Task: estimate the DFT (r2SCAN) result for B2 NiAl (space group Pm-3m) (at 7.5 GPa).
Answer: computed bandgap 0.00 eV
In experiments on NiAl (CsCl structure, Pm-3m) at ambient pressure, the band gap is 0 eV (metallic, no gap).

Task: estimate the DFT (r2SCAN) result for GdTi3(BO3)4 (space group R32).
Answer: density 4.28 g/cm³, energy relative to competing phases 36 meV/atom and atomisation energy per atom 6.81 eV per atom

Q: What does r2SCAN+rVV10 give for K2AuBi (space group Cmcm)?
A: The formation enthalpy is -0.49 eV per atom.

Q: What does DFT (r2SCAN) give for In(ClO2)3 (space group R32)?
A: The net spin moment is 0.00 Bohr magnetons per atom.

Q: What does DFT (r2SCAN) give for ErNb3C4 (space group R-3m)?
A: The bulk modulus B is 263 GPa.

Task: estimate the r2SCAN+rVV10 result for shandite-type Ni3In2Se2.
Answer: atomic volume 16.8 A^3/atom

Task: estimate the DFT (r2SCAN) result for a (100)-oriented surface of SnMoO5 (space group P-1).
Answer: surface IE (semilocal DFT) 8.21 eV and surface electron affinity E_ea calculated with a semilocal XC functional 5.62 eV

Q: What does DFT (r2SCAN) give for lead tetrafluoride (space group P62)?
A: The computed bandgap is 1.86 eV.

Q: What does DFT-LDA give for hcp potassium?
A: The electronic density of states near the Fermi level (within about 0.2 eV) is 0.710 states/eV per atom, the mean Fermi velocity ⟨v_F⟩ is 7.836 10⁵ m/s and the ΔE vs. BCC is 2.16 meV/atom.

Task: estimate the DFT (PBEsol) result for cubic BAs (space group F-43m) (+2.25% shear strain between [110] and [001]) (remark: doubtful).
Answer: CBM effective mass 0.30 m_e

Task: estimate the DFT (PBEsol) result for CoCu (space group P-6m2).
Answer: formation enthalpy 0.16 eV per atom

Task: estimate the r2SCAN+rVV10, averaged at 300 K result for Ba2MgTeO6 (space group Fm-3m).
Answer: avg. m_h* 2.08 m_e

Task: estimate the HSE06@PBE result for strontium hydride chloride (space group P4/nmm).
Answer: computed smallest direct gap 5.123 eV

Task: estimate the DFT (PBE) result for dolomite CaMgC2O6 (space group R-3) (at 9 GPa).
Answer: atomic volume 10.2 A^3/atom
Experiment gives CaMgC2O6 (R-3) at ambient pressure a volume of 10.65 Å³/atom (diffraction).

Task: estimate the hybrid DFT (HSE06) result for LiMnPO4 (space group Pnma).
Answer: computed smallest direct gap 5.54 eV and density 3.45 g/cm³
When LiMnPO4 (Pnma) is measured, the density is 3.5 g/cm³ (lithiophilite).

Q: What does r2SCAN+rVV10, averaged at 300 K give for β-BaCu2S2?
A: The avg. m_h* is 1.41 m_e.